Within DFT-r2SCAN, monoclinic CuLa2OP2 in No. 12 is found to have a formation enthalpy of -1.94 eV atom⁻¹.
orthorhombic AgO6P2 in No. 63 was studied in r²SCAN shifted to the HSE06 gap, where its long-wavelength refractive index equals 2.11, its clamped-ion dielectric permittivity ε(∞) equals 4.43, its 589 nm refractive index equals 2.75, its birefringence Δn at long wavelengths equals 0.762, its refractive-index anisotropy at 589 nm equals 1.640 and its direct absorption onset at α = 1 μm⁻¹ equals 2.46 eV.
Within DFT-r2SCAN, hexagonal AuDyGe in No. 186 is found to have a shear modulus of 50.9 GPa, a Young's modulus of 131 GPa, a Poisson's coefficient ν of 0.29, a density of 11.5 g/cm3, an incompressibility K of 100 GPa and a universal elastic anisotropy index of 0.26.
Within DFT-r2SCAN, monoclinic Ga2Hg3S6 in No. 5 is found to have a hydrogenic donor binding energy of 11.4 meV, a donor Bohr radius of 40.9 Å and a total (electronic + ionic) dielectric constant ε0 for screening of a point charge of 15.5.
Within DFT-r2SCAN, trigonal F6HgLiTl in No. 163 is found to have a mean Li Bader volume of 2.9 Å^3, a mean Tl Bader volume of 15.3 Å^3, a mean Hg Bader volume of 18.4 Å^3 and a mean F Bader volume of 14.7 Å^3.
C5H16Cl2MgO9P2 in P-1 was studied in r²SCAN+rVV10, where its bulk modulus B0 equals 15 GPa.
tetragonal MoB (001) on tetragonal RuIn3 (001) was studied in r²SCAN+rVV10, where its shortest nearest-neighbour distance across the interface equals 2.16 Å and its interface dipole Δ equals 0.73 eV.
CaScMg6 in P4/mmm was studied in DFT-r2SCAN, where its formation enthalpy equals -0.01 eV atom⁻¹.
tetragonal Zr3GeO8 (001) on orthorhombic Si2N2O (110) was studied in r²SCAN+rVV10, where its work of separation equals 2.69 J m-2, its shortest nearest-neighbour distance across the interface equals 1.66 Å and its interface dipole Δ equals -0.539 eV.
triclinic MgNi3O7 in No. 2 was studied in DFT-r2SCAN, where its density equals 5.24 g/cm3, its E_compound − E_competing phases equals 142 meV/atom, its cohesive energy Ec equals 4.39 eV atom⁻¹ and its N(EF) equals 0.11 per eV per atom.
Within BEEF-vdW, tetragonal Co2GaSc3 in No. 123 (spins alternating (110) planes) is found to have a magnetic moment of 0.00 μB per atom.
Within r²SCAN+rVV10, monoclinic Ag2Cs2S4U in No. 12 is found to have a saturation magnetisation μ_0M_s of 0.097 T.
Within r²SCAN+rVV10, rhombohedral Ca2Si2SrZn2 in No. 166 is found to have an exfoliation energy per unit area of 63.4 meV/Å^2, an energy per atom required to isolate a layer from the bulk of 138 meV/atom, a monolayer DOS at EF of 0.40 per eV per atom, a monolayer work function of 3.23 eV and a net magnetic moment of the monolayer of 1.72 μB per formula unit.
Within PET-OMat-S (machine-learned potential), tetragonal NbNiPdTa in No. 99 is found to have a lowest ω_opt(Γ) (< 0 if imaginary) of 122.2 cm^-1.
Within r²SCAN+rVV10, BaAgTe2 in P4/nmm is found to have a free-carrier plasma frequency of 4.33 eV, an rms Fermi velocity ⟨v_F²⟩^(1/2) of 13.7 ×10⁵ m/s, a ρ0 × λ of 35.9 ×10⁻¹⁶ Ω m², a lowest free-carrier plasma energy of 0.11 eV, a largest intraband plasma frequency of 5.30 eV and a figure of merit ρλ along the optimal transport axis of 23.9 ×10⁻¹⁶ Ω m².
tetragonal Mn4Pd3Pt in No. 123 was studied in DFT-r2SCAN (remark: not the ground state), where its V/N equals 15.0 Å³/atom.
Within DFT-r2SCAN, InSb (+3% biaxial strain in the (001) plane) is found to have a V/N of 36.2 Å³/atom. Experimentally, unstrained InSb (F-43m) has a volume of 33.85 Å³/atom (diffraction).
tetragonal Al4Ge2La2Ni in No. 139 was studied in DFT-r2SCAN, where its V/N equals 20.1 Å³/atom.
NaCuHgGeS4 in C2 was studied in DFT-HSE06, where its V/N equals 22.4 Å³/atom.
orthorhombic Fe2O6W in No. 60 was studied in r²SCAN+U, where its V/N equals 10.8 Å³/atom. As measured, it has a volume of 10.59 Å³/atom (diffraction).
The (100) surface of CoNiInSb in P21 (14.6 Å film) was studied in vdW-DF2, where its DOS within ~0.2 eV of EF equals 0.683 states/eV per atom.
Within vdW-DF-cx, orthorhombic AuGaLa in No. 44 is found to have a DOS within ~0.4 eV of EF of 0.555 states/eV per atom.
hexagonal GaMnNd3S7 in No. 173 was studied in DFT-r2SCAN (remark: without LO-TO splitting), where its highest phonon wavenumber at q = 0 (without LO–TO splitting) equals 382 cm^-1.
Within DFT-r2SCAN, hexagonal Ca3O3S4V2 in No. 173 (at 600 K) is found to have a Λ_median of heat-carrying phonons of 5.4 nm, a median heat-carrier speed of 2.3 km s⁻¹ and a thermal-conductivity-weighted median phonon lifetime of 2.3 ps.
orthorhombic SrGd2O4 (001) on orthorhombic Ca2SnO4 (101) was studied in r²SCAN+rVV10, where its work of separation equals 1.56 J m-2, its shortest nearest-neighbour distance across the interface equals 2.17 Å and its interface dipole Δ equals 0.983 eV.
orthorhombic Ca3MgPd3 in No. 63 was studied in DFT-PBEsol, where its density equals 4.92 g/cm3, its E_compound − E_competing phases equals 2 meV/atom and its N(EF) equals 0.39 per eV per atom.
Hydrogen in an interstitial position in wollastonite-1A (CaO3Si) was studied in derived from HSE06, and from the study of a defect (r²SCAN, against HSE06's band edges), where its defect formation energy of hydrogen in the +1 charge state at the hydrogen donor transition level equals 2.19 eV.
monoclinic Ca8Mg2Pt in No. 12 was studied in DFT-r2SCAN, where its bulk modulus B0 equals 24 GPa.
hexagonal Pt3Ta in No. 194 was studied in DFT-r2SCAN, where its maximum ρλ over the transport axes equals 18.9 ×10⁻¹⁶ Ω m².
Within r²SCAN+rVV10, orthorhombic NbPdS3 in No. 71 is found to have a density of 4.78 g/cm3, an E_compound − E_competing phases of 148 meV/atom, a cohesive energy Ec of 4.87 eV atom⁻¹ and a N(EF) of 0.24 per eV per atom.
Within r²SCAN+rVV10, LiAl(NH2)4 in P21/c is found to have a mean Li Bader volume of 3.3 Å^3, a mean Al Bader volume of 4.0 Å^3, a mean N Bader volume of 19.1 Å^3 and a mean H Bader volume of 4.2 Å^3.
Within PET-OMATPES (a learned potential that was trained on r²SCAN), at its own relaxed structure and not DFT's, monoclinic HfO2 in No. 14 is found to have a formation enthalpy of -3.87 eV atom⁻¹. When HfO2 (P21/c) is measured, the formation enthalpy is -1145 kJ/mol, or -3.956 eV/atom (monoclinic).